Computed values

DFT-PBEsol predicts that Ag (Im$\bar{3}$m, no. 229) has a D(E) averaged from about 0.2 eV below to about 0.2 eV above E$_F$ of 0.279 states/eV per atom, a ⟨v$_F$⟩ of 13.75 10⁵ m/s, an isotropically averaged Drude plasma energy of 9.268 eV, a direction-averaged ρλ of 8.123 10⁻¹⁶ Ω m² and a total energy with respect to the face-centered cubic phase of 35.47 meV/atom. As measured, Ag (Fm-3m) has a plasma energy of 9.2 eV (Drude fit with constant interband permittivity).
DFT-PBE gives ZrNb$_2$C (P6$_3$/mmc, no. 194) a D(E) averaged from about 0.2 eV below to about 0.2 eV above E$_F$ of 1.051 states/eV per atom.
DFT-PBEsol predicts that NaCl-type LaS (at 0.5 GPa) has a D(E) averaged from about 0.2 eV below to about 0.2 eV above E$_F$ of 0.545 states/eV per atom, a ⟨v$_F$⟩ of 7.231 10⁵ m/s, an isotropically averaged Drude plasma energy of 5.892 eV and a direction-averaged ρλ of 10.92 10⁻¹⁶ Ω m².
DFT-PBEsol predicts that RhPtAl2 (P4/mmm) has a D(E) averaged from about 0.2 eV below to about 0.2 eV above E$_F$ of 0.399 states/eV per atom, a ⟨v$_F$⟩ of 5.920 10⁵ m/s, a single-crystal elastic constant C11 of 215.9 GPa, a single-crystal elastic constant C12 of 235.6 GPa, a single-crystal elastic constant C13 of 159.5 GPa and a single-crystal elastic constant C33 of 327.5 GPa.
WC gives Al$_4$Pt (I4/mmm, no. 139) a D(E) averaged from about 0.2 eV below to about 0.2 eV above E$_F$ of 0.384 states/eV per atom.
DFT (LDA) predicts that Pt$_3$Ge (C2/m, no. 12) (remark: doubtful) has a D(E) averaged from about 0.2 eV below to about 0.2 eV above E$_F$ of 0.232 states/eV per atom.
DFT (LDA) gives PdCo$_4$Pt$_5$ (P4/m, no. 83) a D(E) averaged from about 0.2 eV below to about 0.2 eV above E$_F$ of 1.492 states/eV per atom, a spin polarisation of the electronic states near the Fermi level of -49.67 % and a maximum local spin moment of 1.759 μB.
RPBE gives CuIrW$_2$ (Pmm2, no. 25) a D(E) averaged from about 0.2 eV below to about 0.2 eV above E$_F$ of 0.644 states/eV per atom and a ⟨v$_F$⟩ of 4.021 10⁵ m/s.
LDA (VWN) predicts that ZrHf$_3$N$_4$ (Pm$\bar{3}$m, no. 221) has a D(E) averaged from about 0.2 eV below to about 0.2 eV above E$_F$ of 0.311 states/eV per atom.
DFT-PBE gives TiP-type ZrAs (P6$_3$/mmc, no. 194) a D(E) averaged from about 0.2 eV below to about 0.2 eV above E$_F$ of 0.302 states/eV per atom.
DFT-PBEsol predicts that Hf2ZrCN (R3m) has a D(E) averaged from about 0.2 eV below to about 0.2 eV above E$_F$ of 0.718 states/eV per atom, a single-crystal elastic constant C11 of 316.4 GPa, a single-crystal elastic constant C12 of 111.3 GPa, a single-crystal elastic constant C13 of 97.55 GPa, a single-crystal elastic constant C33 of 335.9 GPa and a single-crystal elastic constant C44 of -149.3 GPa.
DFT (LDA) gives YB$_2$C$_2$ (P4/mbm, no. 127) a D(E) averaged from about 0.2 eV below to about 0.2 eV above E$_F$ of 0.171 states/eV per atom.
DFT-PBEsol gives CuTi (P4/mmm, no. 123) (on the lattice of TiGa) a D(E) averaged from about 0.2 eV below to about 0.2 eV above E$_F$ of 1.366 states/eV per atom, a ⟨v$_F$⟩ of 3.491 10⁵ m/s, a single-crystal elastic constant C11 of 77.59 GPa, a single-crystal elastic constant C12 of 93.73 GPa, a single-crystal elastic constant C13 of 81.19 GPa and a single-crystal elastic constant C33 of 130.0 GPa.
DFT (r2SCAN) predicts that δ′-NbN (P6$_3$/mmc, no. 194) (+2% biaxial strain in the (0001) plane, other dimensions held) has a D(E) averaged from about 0.2 eV below to about 0.2 eV above E$_F$ of 0.194 states/eV per atom, a ⟨v$_F$⟩ of 4.512 10⁵ m/s, an isotropically averaged Drude plasma energy of 3.152 eV, a ħω_p,ab of 2.940 eV, a ħω_p,c of 3.539 eV and a direction-averaged ρλ of 23.91 10⁻¹⁶ Ω m². Experimentally, NbN (Fm-3m) has a plasma energy of 9.15 eV (film, Drude-Lorentz fit to a published dielectric function), a plasma energy of 7.17 eV (film, 295 K, Drude-Lorentz fit to published optical spectra) and a plasma energy of 10.6 eV (film, ellipsometry).
DFT (LDA) gives B2 AlCo (Pm$\bar{3}$m, no. 221) (+2.25% biaxial strain in the (111) plane) a D(E) averaged from about 0.2 eV below to about 0.2 eV above E$_F$ of 0.466 states/eV per atom, a ⟨v$_F$⟩ of 3.092 10⁵ m/s, a ΔE vs. the undeformed cell of 15.54 meV/atom and an average of the two in-plane principal stresses (tension taken as positive) of 9.812 GPa.
DFT (r2SCAN) gives C15 Zn$_2$Zr (Fd$\bar{3}$m, no. 227) (-3% uniaxial strain along [001], other dimensions held) a D(E) averaged from about 0.2 eV below to about 0.2 eV above E$_F$ of 1.175 states/eV per atom, a ΔE vs. the undeformed cell of 9.435 meV/atom and a uniaxial stress (tension positive) of -6.340 GPa.